Calculated properties

Q: What does r²SCAN give for ZrTi4N6 [Cmcm]?
A: The energy above the ground-state hull is 0.0 meV/atom, the E_coh is 6.66 eV/atom, the DOS(E_F) is 0.35 per eV per atom, the γ_bare is 9.0 mJ/(mol K²) and the density is 5.48 g/cm^3.

Task: estimate the r2SCAN+rVV10 result for Ca3YTe4 [Cmmm].
Answer: energy above the ground-state hull 21 meV/atom, E_coh 4.44 eV/atom, DOS(E_F) 0.28 per eV per atom, γ_bare 5.28 mJ/(mol K²), density 4.84 g/cm^3 and energy of formation including the spin-orbit interaction -1.809 eV/atom

Task: estimate the PBEsol+DMFT result for Mn2SiGe [P21].
Answer: γ 36.540 mJ/(mol K²)

Q: What does r²SCAN give for glassy B22Fe73Si5 (remark: a learned potential made the glass)?
A: The vibrational contribution to the entropy at 300 K is 2.84 k_B per atom and the zero-point energy per atom is 52.3 meV/atom.

Q: What does PBEsol give for chalcopyrite CuInS2?
A: The average linear thermal expansion coefficient at 300 K is 6.744 ppm/°C, the macroscopic Grüneisen parameter at 300 K is 0.836, the heat capacity at 300 K under constant pressure is 91.88 J/(mol K) and the absolute entropy at 298.15 K is 132.48 J/(mol K).

Task: estimate the r²SCAN result for NbWMo2 [Fm-3m].
Answer: energy above the ground-state hull 0.0 meV/atom, E_coh 6.52 eV/atom, DOS(E_F) 0.49 per eV per atom, γ_bare 4.68 mJ/(mol K²), density 12.03 g/cm^3 and energy of formation including the spin-orbit interaction -0.101 eV/atom

Task: estimate the r2SCAN+U result for trirutile CoSb2O6.
Answer: heat capacity at 50 K and constant volume 16.2 J/(mol K), heat capacity at 100 K and constant volume 58.5 J/(mol K), heat capacity at 200 K and constant volume 125.1 J/(mol K), heat capacity at 298 K and constant volume 163.8 J/(mol K), heat capacity at 600 K and constant volume 205.2 J/(mol K) and heat capacity at 1000 K and constant volume 216.9 J/(mol K)

Task: estimate the PBEsol+DMFT result for LaIrPd [Imma] (+1.5% equibiaxial strain in (001)).
Answer: γ 4.113 mJ/(mol K²)

Q: What does r²SCAN give for Y9Mg5Rh4 [P4/mmm]?
A: The energy above the ground-state hull is 0.0 meV/atom, the E_coh is 4.23 eV/atom, the DOS(E_F) is 0.62 per eV per atom, the γ_bare is 26.3 mJ/(mol K²) and the density is 4.98 g/cm^3.

Q: What does r²SCAN give for CdIn2SiO6 [R-3]?
A: The lowest optical-branch frequency at the BZ center (negative for an imaginary mode) is 102.4 cm-1, the average linear thermal expansion coefficient at 300 K is 4.351 ppm/°C, the macroscopic Grüneisen parameter at 300 K is 0.789, the heat capacity at 300 K under constant pressure is 187.6 J/(mol K) and the absolute entropy at 298.15 K is 190.4 J/(mol K).

Q: What does PBEsol+DMFT at 600 K with a fixed double counting give for Ti3Sb [I4/mcm]?
A: The share of the density of states projected onto magnetic ions at the poorer gap edge in dynamical mean-field theory (0 if there is no gap or a wide band sets it) is 0.00 % and the electronic heat capacity coefficient by DMFT is 15.00 mJ/(mol K²).

Q: What does PBEsol+DMFT give for VSnSSe3 [Cm]?
A: The γ is 46.620 mJ/(mol K²).

Q: What does PBEsol+DMFT give for Fe2Co3 [P3m1]?
A: The γ is 61.40 mJ/(mol K²).

Q: What does r²SCAN give for La2Ir3PtGa4 [P-4m2]?
A: The energy above the ground-state hull is 29 meV/atom, the E_coh is 5.50 eV/atom, the DOS(E_F) is 0.50 per eV per atom, the γ_bare is 11.9 mJ/(mol K²), the density is 11.61 g/cm^3 and the energy of formation including the spin-orbit interaction is -0.858 eV/atom.

Task: estimate the r²SCAN result for Ta3Nb4Zn [P4/mmm].
Answer: energy above the ground-state hull 36 meV/atom, E_coh 6.40 eV/atom, DOS(E_F) 1.14 per eV per atom, γ_bare 21.44 mJ/(mol K²), density 11.63 g/cm^3 and energy of formation including the spin-orbit interaction -0.016 eV/atom

Task: estimate the r²SCAN result for SrPd4Si4 [I4/m].
Answer: energy above the ground-state hull 14 meV/atom, E_coh 4.75 eV/atom, DOS(E_F) 0.14 per eV per atom, γ_bare 2.97 mJ/(mol K²) and density 6.48 g/cm^3

Q: What does r²SCAN give for Ba2Ag2In [Immm]?
A: The energy above the ground-state hull is 28 meV/atom, the E_coh is 2.82 eV/atom, the DOS(E_F) is 0.73 per eV per atom, the γ_bare is 8.65 mJ/(mol K²) and the density is 6.36 g/cm^3.

Task: estimate the r²SCAN result for Ba4AgGa3 [Pmm2].
Answer: energy above the ground-state hull 50 meV/atom, E_coh 2.82 eV/atom, DOS(E_F) 0.91 per eV per atom, γ_bare 17.12 mJ/(mol K²) and density 5.11 g/cm^3

Q: What does r²SCAN give for tetragonal MnCuAs?
A: The energy above the ground-state hull is 54 meV/atom, the E_coh is 3.57 eV/atom, the DOS(E_F) is 0.13 per eV per atom, the γ_bare is 0.93 mJ/(mol K²) and the density is 7.09 g/cm^3.

Q: What does r2SCAN+rVV10 give for (H3O)(HF)3F [P-1]?
A: The lattice vibrational entropy at 50 K is 23 J/(mol K), the lattice vibrational entropy at 100 K is 62 J/(mol K), the lattice vibrational entropy at 200 K is 124 J/(mol K), the lattice vibrational entropy at 298 K is 172 J/(mol K), the lattice vibrational entropy at 600 K is 284 J/(mol K) and the lattice vibrational entropy at 1000 K is 387 J/(mol K).

Q: What does r²SCAN give for MgZrZn17 [R3m]?
A: The energy above the ground-state hull is 19 meV/atom, the E_coh is 1.82 eV/atom, the DOS(E_F) is 0.21 per eV per atom, the γ_bare is 9.5 mJ/(mol K²) and the density is 7.16 g/cm^3.

Task: estimate the r²SCAN result for La2Y3S4 [C2/m].
Answer: energy above the ground-state hull 51 meV/atom, E_coh 5.60 eV/atom, DOS(E_F) 0.53 per eV per atom, γ_bare 11.25 mJ/(mol K²) and density 5.02 g/cm^3

Task: estimate the PBEsol+DMFT result for CrW3C2N2 [P3m1].
Answer: γ 7.128 mJ/(mol K²)

Task: estimate the r2SCAN+rVV10 result for Td-WTe2.
Answer: lattice vibrational entropy at 50 K 14.1 J/(mol K), lattice vibrational entropy at 100 K 42.6 J/(mol K), lattice vibrational entropy at 200 K 85.5 J/(mol K), lattice vibrational entropy at 298 K 113.7 J/(mol K), lattice vibrational entropy at 600 K 165.0 J/(mol K) and lattice vibrational entropy at 1000 K 202.8 J/(mol K)
In experiments on it, the standard entropy is 132.7 J/(mol K) (298.15 K, adiabatic calorimetry).